{"formula": "ZnRhHf2", "sg": "#225", "xc": "PBEsol+DMFT", "Sommerfeld coefficient [mJ/(mol K²)]": 10.124}
{"formula": "ordered Hf0.5Zr0.5Ge", "sg": "#123", "xc": "PBEsol", "entropy (298.15 K) [J/(mol K)]": 64.68}
{"formula": "GaAg2Te3", "sg": "#9", "xc": "r2SCAN, harmonic", "high-to-low edge ratio of the lowest-lying vibrational band gap at the r2SCAN level (1 if no gap opens)": 1.19, "phonon zero-point energy computed with the r2SCAN functional [meV atom⁻¹]": 19.9, "S_vib(298 K, r2SCAN) [J/(mol K)]": 277.8}
{"formula": "CoPdO2 delafossite", "case": "shear strain of +3.6% between the [11-20] and [1-100] directions", "observed": "unstrained CoPdO2 (R-3m): Sommerfeld coefficient 1.28 mJ/(mol K²)", "xc": "PBEsol+DMFT", "Sommerfeld coefficient [mJ/(mol K²)]": 1.400}
{"formula": "amorphous C56B44 at 2.501 g/cm³", "xc": "r2SCAN+rVV10", "remark": "a learned potential made the glass", "phonon entropy Sph (T = 300 K) [k_B per atom]": 0.758, "zero point energy EZP [meV atom⁻¹]": 140}
{"formula": "Cr3N2", "sg": "#166", "case": "-1.6% strain applied along the [1-100] axis", "xc": "PBEsol+DMFT", "Sommerfeld coefficient [mJ/(mol K²)]": 12.715}
{"formula": "Sn3Pd5La2", "sg": "#72", "xc": "r2SCAN", "E above hull [meV atom⁻¹]": 53, "cohesive energy of the solid [eV per atom]": 4.61, "density of states at the Fermi level [per eV per atom]": 0.68, "Sommerfeld parameter γ from the bare DOS at EF [mJ/(mol K²)]": 16.0, "crystal density [g/cm³]": 8.82, "ΔEf with SOC [eV per atom]": -0.791}
{"formula": "Ba5Ge3", "sg": "#130", "xc": "r2SCAN", "E above hull [meV atom⁻¹]": 14, "cohesive energy of the solid [eV per atom]": 3.37, "density of states at the Fermi level [per eV per atom]": 0.17, "Sommerfeld parameter γ from the bare DOS at EF [mJ/(mol K²)]": 3.28, "crystal density [g/cm³]": 4.91}
{"formula": "AlGa2Co6", "sg": "#12", "xc": "PBEsol+DMFT", "Sommerfeld coefficient [mJ/(mol K²)]": 162.99}
{"formula": "Al8Ag4CaSi", "sg": "#99", "xc": "r2SCAN", "E above hull [meV atom⁻¹]": 21, "cohesive energy of the solid [eV per atom]": 3.48, "density of states at the Fermi level [per eV per atom]": 0.27, "Sommerfeld parameter γ from the bare DOS at EF [mJ/(mol K²)]": 8.8, "crystal density [g/cm³]": 4.50}
{"formula": "Mg4SrSi2", "sg": "#136", "xc": "r2SCAN", "E above hull [meV atom⁻¹]": 33, "cohesive energy of the solid [eV per atom]": 2.83, "density of states at the Fermi level [per eV per atom]": 0.33, "Sommerfeld parameter γ from the bare DOS at EF [mJ/(mol K²)]": 5.46, "crystal density [g/cm³]": 2.53}
{"formula": "Al4FeZr", "sg": "#123", "xc": "PET-OMat, by thermodynamic integration", "melting point predicted by a universal machine-learning interatomic potential [K]": 1292, "ΔH_fus (uMLIP) [kJ/mol]": 108.0, "ΔV_fus/V from a universal MLIP [%]": 6.4}
{"formula": "TiAg3", "sg": "P63/mmc", "case": "-2% biaxial strain in the (0001) plane", "xc": "PBEsol+DMFT", "Sommerfeld coefficient [mJ/(mol K²)]": 19.040}
{"formula": "Pd3Ba2P3", "sg": "#71", "xc": "r2SCAN", "E above hull [meV atom⁻¹]": 35, "cohesive energy of the solid [eV per atom]": 4.26, "density of states at the Fermi level [per eV per atom]": 0.32, "Sommerfeld parameter γ from the bare DOS at EF [mJ/(mol K²)]": 5.92, "crystal density [g/cm³]": 6.86}
{"formula": "77.3TiO2–22.7La2O3 glass (mol%)", "xc": "r2SCAN+rVV10", "remark": "a learned potential made the glass", "phonon entropy Sph (T = 300 K) [k_B per atom]": 2.43, "zero point energy EZP [meV atom⁻¹]": 67.2}
{"formula": "Ge20P10Se70 glass", "xc": "r2SCAN+rVV10", "remark": "a learned potential made the glass", "phonon entropy Sph (T = 300 K) [k_B per atom]": 4.71, "zero point energy EZP [meV atom⁻¹]": 30.2}
{"formula": "ZnNi9Sb2", "sg": "#123", "xc": "PBEsol+DMFT", "Sommerfeld coefficient [mJ/(mol K²)]": 37.55}
{"formula": "PdNiBaSb2", "sg": "#119", "xc": "r2SCAN", "E above hull [meV atom⁻¹]": 44, "cohesive energy of the solid [eV per atom]": 3.87, "density of states at the Fermi level [per eV per atom]": 0.47, "Sommerfeld parameter γ from the bare DOS at EF [mJ/(mol K²)]": 5.50, "crystal density [g/cm³]": 7.55, "ΔEf with SOC [eV per atom]": -0.687}
{"formula": "CdNa2SiO4", "sg": "#7", "xc": "r2SCAN, harmonic, at constant volume", "harmonic heat capacity CV at 298 K (r2SCAN) [J/(mol K)]": 150.4}
{"formula": "PdPt2Ni2Ru", "sg": "#123", "case": "+1% equibiaxial strain in (001)", "xc": "PBEsol+DMFT", "Sommerfeld coefficient [mJ/(mol K²)]": 34.482}
{"formula": "SnGaCa2", "sg": "#38", "xc": "r2SCAN", "E above hull [meV atom⁻¹]": 17, "cohesive energy of the solid [eV per atom]": 3.25, "density of states at the Fermi level [per eV per atom]": 0.27, "Sommerfeld parameter γ from the bare DOS at EF [mJ/(mol K²)]": 2.56, "crystal density [g/cm³]": 3.93, "ΔEf with SOC [eV per atom]": -0.684}
{"formula": "Ag5ZnAl6", "sg": "Cmmm", "xc": "r2SCAN", "E above hull [meV atom⁻¹]": 78, "cohesive energy of the solid [eV per atom]": 3.07, "density of states at the Fermi level [per eV per atom]": 0.35, "Sommerfeld parameter γ from the bare DOS at EF [mJ/(mol K²)]": 9.8, "crystal density [g/cm³]": 6.48}
{"formula": "FeMgYSrO6", "sg": "#7", "xc": "harmonic phonons (r2SCAN, with PBEsol+U's Born charges)", "high-to-low edge ratio of the lowest-lying vibrational band gap at the r2SCAN level (1 if no gap opens)": 1.04, "phonon zero-point energy computed with the r2SCAN functional [meV atom⁻¹]": 65.6, "S_vib(298 K, r2SCAN) [J/(mol K)]": 185, "harmonic heat capacity CV at 298 K (r2SCAN) [J/(mol K)]": 193, "r2SCAN harmonic volumetric specific heat at 298 K [MJ/(m³·K)]": 2.88}
{"formula": "GaFePdHf", "sg": "#119", "xc": "PBEsol+DMFT", "Sommerfeld coefficient [mJ/(mol K²)]": 20.772}
{"formula": "NiCo2Si2", "sg": "#160", "xc": "PBEsol+DMFT", "Sommerfeld coefficient [mJ/(mol K²)]": 7.215}
{"formula": "CuSmO2", "sg": "#166", "xc": "r2SCAN", "lattice vibrational entropy at 50 K [J/(mol K)]": 14.0, "lattice vibrational entropy at 100 K [J/(mol K)]": 37.2, "lattice vibrational entropy at 200 K [J/(mol K)]": 76.8, "lattice vibrational entropy at 298 K [J/(mol K)]": 107.2, "lattice vibrational entropy at 600 K [J/(mol K)]": 170.0, "lattice vibrational entropy at 1000 K [J/(mol K)]": 219.2}
{"formula": "Ru5FeTa6", "sg": "#71", "xc": "r2SCAN", "E above hull [meV atom⁻¹]": 51, "cohesive energy of the solid [eV per atom]": 7.32, "density of states at the Fermi level [per eV per atom]": 0.74, "Sommerfeld parameter γ from the bare DOS at EF [mJ/(mol K²)]": 20.9, "crystal density [g/cm³]": 14.68, "ΔEf with SOC [eV per atom]": -0.337}
{"formula": "AlPt2Ti", "sg": "#123", "case": "-2% equibiaxial strain in (001)", "xc": "PBEsol+DMFT", "Sommerfeld coefficient [mJ/(mol K²)]": 6.108}
{"formula": "Ga2ZnTa", "sg": "#119", "xc": "r2SCAN", "E above hull [meV atom⁻¹]": 40, "cohesive energy of the solid [eV per atom]": 3.94, "density of states at the Fermi level [per eV per atom]": 0.26, "Sommerfeld parameter γ from the bare DOS at EF [mJ/(mol K²)]": 2.44, "crystal density [g/cm³]": 10.36, "ΔEf with SOC [eV per atom]": -0.168}
{"formula": "TiLaSbO6", "sg": "#149", "xc": "r2SCAN, harmonic, at constant volume", "harmonic heat capacity CV at 298 K (r2SCAN) [J/(mol K)]": 170.1}
{"formula": "Y3V4Ni2", "sg": "Fddd", "case": "double counting: fixed, bands: pbesol, kelvin: 600", "xc": "PBEsol+DMFT at 600 K with a fixed double counting", "magnetic-ion share of the DMFT DOS at the gap edge where that share is smaller (0 if gapless or if a wide band sets the gap) [%]": 0.00, "electronic heat capacity coefficient by DMFT [mJ/(mol K²)]": 40.5}
{"formula": "MoNb2Ti3", "sg": "#11", "xc": "PBEsol+DMFT at 600 K with a fixed double counting", "magnetic-ion share of the DMFT DOS at the gap edge where that share is smaller (0 if gapless or if a wide band sets the gap) [%]": 0.00, "electronic heat capacity coefficient by DMFT [mJ/(mol K²)]": 19.14}